DFT results

According to r²SCAN, SnO₂ (space group C2/m, no. 12) has a volume of 14.0 Å³ per atom. Experiment gives SnO2 (P42/mnm) a volume of 11.91 Å³/atom (diffraction).

According to r²SCAN+SOC, conduction electrons in ordered Hg₀.₅Zn₀.₅Se (space group I4̄2d, no. 122) (remark: The undoped crystal's own electrons and holes change the coefficient by 10 μV/K or more up to 10¹⁸ per cm³ at 900 K, and the second set's often at heavier doping and lower temperature too. Those values hang on the gap, and on giving electrons and holes the same relaxation time. r2SCAN usually makes a gap too narrow. HSE06 gives these bands a gap of 0.92 eV) has a Seebeck coefficient at 300 K (doping 1e+18 per cm³) of -137 μV/K and a Seebeck coefficient at 300 K (doping 1e+19 per cm³) of -46 μV/K.

According to HSE06, the (110) surface of Hf2MoPd (space group Fm-3m) (11.5 Å film) has a theoretical band gap of 0.00 eV.

According to r²SCAN, Sn₂PtSrGe (space group I4mm, no. 107) has an electrons per atom (filled shells, Pt 5d) of 9.1, a band centre from the Fermi level (filled shells, Pt 5d) of -3.93 eV, an electrons per atom (filled shells, Sn 5s) of 1.5, a band centre from the Fermi level (filled shells, Sn 5s) of -7.35 eV, an electrons per atom (filled shells, Sn 5p) of 2.7 and a band centre from the Fermi level (filled shells, Sn 5p) of -3.50 eV.

According to r²SCAN, Li13P4N10Br3 (space group Fm-3m) has an energy above hull of 0.0 meV/atom, a cohesive energy of 3.95 eV/atom and a density of 2.88 g/cm³.

According to r²SCAN, Ba2Ag5Ga5 (space group Amm2) has a shear modulus of 25.8 GPa, a Young's modulus of 67.3 GPa, a Poisson ratio of 0.30, a density of 7.30 g/cm³, a hydrostatic bulk modulus of 57.1 GPa and a universal anisotropy index of 0.14.

At the evGW0@r²SCAN level, CuNb2O6 (space group P42/mnm) shows a theoretical band gap of 2.39 eV. Measurements on CuNb2O6 (phase not stated) find a band gap of 1.9 eV (powder, p-type, solution combustion synthesis, calcined at 600 C).

According to r²SCAN and HSE06, GdRbO₂ (space group R3̄m, no. 166) has a static dielectric constant of 16.2.